BaCdO2 (P3_121, no. 152); r²SCAN+U; V/N 19.6 Å^3/atom; vs experimental value: BaCdO2 (Pnma): volume 16.86 Å³/atom (diffraction)
Na3LiP2O7 (C222_1, no. 20); DFT-r2SCAN (remark: signs depend on the cell's orientation); purely electronic Pockels coefficient r52 0.08 pm/V; purely electronic Pockels coefficient r41 0.08 pm/V; purely electronic Pockels coefficient r63 0.08 pm/V
BiCoPtO6 (P-31c, no. 163); r²SCAN+U; imaginary dielectric function ε_2 (interband only) at 3 eV 4.1; imaginary dielectric function ε_2 (interband only) at 5 eV 7.3
La2MoSiO8 (P21/c), at 600 K; DFT-r2SCAN; cubic-to-harmonic force ratio in percent at classical thermal displacements 20; four-phonon percentage of the total scattering rate of heat-carrying phonons 17; coherences' conductivity κ_C as a percentage of total lattice thermal conductivity 58